Computed values

PBEsol run on GaCoU (P-62m), +2.4% biaxial strain parallel to (0001) finished: cell parameter a = 6.586 Å, unit-cell parameter c = 3.861 Å, crystal density = 12.60 g/cm^3, average nearest-neighbor distance = 2.595 Å, minimum first-shell distance around U = 2.756 Å, maximum distance from U to its first-shell neighbors = 3.408 Å [experiment: unstrained GaCoU (Fe2P type, P-62m): a = 6.666, c = 3.932 Å (5 K); unstrained GaCoU (P-62m): density 11.96 g/cm³ (300 K)]
r2SCAN run on D019 AlLa₃ finished: cell parameter a = 7.251 Å, unit-cell parameter c = 5.434 Å, crystal density = 5.955 g/cm^3, average nearest-neighbor distance = 3.292 Å, shortest interatomic contact = 3.285 Å [experiment: a = 7.195, c = 5.503 Å (hexagonal, CdMg3 type), density 5.971 g/cm³ (hexagonal, X-ray density)]
r2SCAN run on ScSr₂SbO₆ (I4/m) finished: cell parameter a = 5.662 Å, unit-cell parameter c = 8.126 Å, crystal density = 5.583 g/cm^3, average nearest-neighbor distance = 2.118 Å [experiment: ScSr2SbO6 (tetragonal): density 5.49 g/cm³]
r2SCAN+D3(BJ) run on TeAs₂ (P-3m1) finished: cell parameter a = 3.917 Å, unit-cell parameter c = 16.72 Å, crystal density = 6.220 g/cm^3, average nearest-neighbor distance = 2.712 Å, minimum first-shell distance around As = 2.575 Å, maximum distance from As to its first-shell neighbors = 2.953 Å
rVV10 run on TiMn2 (P63/mmc) finished: cell parameter a = 4.750 Å, unit-cell parameter c = 7.842 Å [experiment: a = 4.826, c = 7.924 Å (MgZn2 type (C14))]
r2SCAN+D3(BJ) run on TaPt2S2Se4 (P3m1) finished: cell parameter a = 3.591 Å, unit-cell parameter c = 17.11 Å, crystal density = 8.270 g/cm^3, average nearest-neighbor distance = 2.486 Å, minimum first-shell distance around Pt = 2.408 Å, maximum distance from Pt to its first-shell neighbors = 2.488 Å
r2SCAN run on SrBaTe₂ (P4/mmm) finished: cell parameter a = 4.881 Å, unit-cell parameter c = 6.901 Å, crystal density = 4.850 g/cm^3, average nearest-neighbor distance = 3.451 Å, closest interatomic contact involving strontium = 3.451 Å
r2SCAN run on Pt3Ni5Ge3Si5 (Cm), at 6 GPa finished: cell parameter a = 10.61 Å, b lattice parameter = 6.872 Å, unit-cell parameter c = 7.842 Å, crystal density = 9.703 g/cm^3, average nearest-neighbor distance = 2.318 Å, minimum first-shell distance around Pt = 2.374 Å
r2SCAN+D3(BJ) run on TeSe₂ (C2) finished: cell parameter a = 7.645 Å, b lattice parameter = 4.273 Å, unit-cell parameter c = 5.329 Å, crystal density = 5.449 g/cm^3, average nearest-neighbor distance = 2.482 Å, conventional unit-cell parameter β = 91.14 °
HSE06 run on delafossite InAgO₂ finished: cell parameter a = 3.296 Å, unit-cell parameter c = 18.89 Å, crystal density = 7.141 g/cm^3, average nearest-neighbor distance = 2.107 Å, minimum first-shell distance around O = 2.083 Å, maximum distance from O to its first-shell neighbors = 2.181 Å [experiment: a = 3.277, c = 18.887 Å (3-layer polytype, powder XRD)]
r2SCAN+D3(BJ) run on Sb8Se9 (R-3m) finished: cell parameter a = 4.058 Å, unit-cell parameter c = 98.64 Å, crystal density = 5.967 g/cm^3, average nearest-neighbor distance = 2.836 Å, minimum first-shell distance around Se = 2.792 Å, maximum distance from Se to its first-shell neighbors = 2.995 Å
OFR2 run on Cu₁₂Sb₄S₁₃ (I-43m) finished: cell parameter a = 10.228 Å [experiment: a = 10.34 Å (tetrahedrite)]
r2SCAN run on Ni₃PdPt (C2/m) finished: cell parameter a = 8.458 Å, b lattice parameter = 2.655 Å, unit-cell parameter c = 11.40 Å
r2SCAN+D3 run on otavite (CdCO₃) finished: cell parameter a = 4.941 Å, unit-cell parameter c = 16.173 Å [experiment: a = 4.92, c = 16.298 Å (calcite type (otavite), 299 K, X-ray diffraction)]
r2SCAN run on Ga₄Ag₆Ca (P-6m2) finished: cell parameter a = 7.415 Å, unit-cell parameter c = 4.318 Å
r2SCAN+rVV10 run on ZrS₃ (P2₁/m), Fe replacing S (site 1 of 3), 4.17% Fe doping finished: cell parameter a = 5.131 Å, b lattice parameter = 3.644 Å, unit-cell parameter c = 9.009 Å, average distance from the dopant atom to the nearest neighboring atom = 2.252 Å, relative change in volume per atom = -0.195 %
r2SCAN+D3(BJ) run on Nb₂WS₄Se₂ (P3m1), +4.5% biaxial strain parallel to (0001) finished: cell parameter a = 3.470 Å, unit-cell parameter c = 18.87 Å, crystal density = 5.534 g/cm^3, average nearest-neighbor distance = 2.526 Å, minimum first-shell distance around W = 2.567 Å, maximum distance from W to its first-shell neighbors = 2.568 Å
r2SCAN run on scheelite-type VLuO₄ (I4₁/a), Ge replacing vanadium, 1 of 4 replaced finished: cell parameter a = 4.974 Å, unit-cell parameter c = 10.97 Å, average nearest-neighbor distance at the 4-coordinate dopant site = 1.768 Å, relative change in volume per atom = 0.009 %
r2SCAN run on VTl₃O₄ (Imm2) finished: cell parameter a = 5.881 Å, b lattice parameter = 8.235 Å, unit-cell parameter c = 6.495 Å, crystal density = 7.686 g/cm^3, average nearest-neighbor distance = 2.013 Å
rVV10 run on γ′-Fe4N (Pm-3m) finished: cell parameter a = 3.808 Å [experiment: a = 3.797 Å (γ', 293 K)]
r2SCAN run on Cu₄BaAs₂ (R-3m), Sn replacing As, 1 of 8 replaced finished: cell parameter a = 4.208 Å, unit-cell parameter c = 24.98 Å, average nearest-neighbor distance at the 7-coordinate dopant site = 2.652 Å, relative change in volume per atom = 2.023 %
r2SCAN run on Ge₄SSeTe₂ (R3m), 40% unlike-species pairs, R3m ordering finished: cell parameter a = 4.021 Å, unit-cell parameter c = 42.89 Å, crystal density = 5.448 g/cm^3, average nearest-neighbor distance = 2.694 Å
r2SCAN run on IrFe₂ (C2/m) finished: cell parameter a = 9.362 Å, b lattice parameter = 2.888 Å, unit-cell parameter c = 6.034 Å, crystal density = 13.07 g/cm^3, average nearest-neighbor distance = 2.520 Å, conventional unit-cell parameter β = 108.8 °
r2SCAN run on Y2Pt4InGa (P-3m1) finished: cell parameter a = 4.449 Å, unit-cell parameter c = 9.097 Å, crystal density = 12.17 g/cm^3, average nearest-neighbor distance = 2.757 Å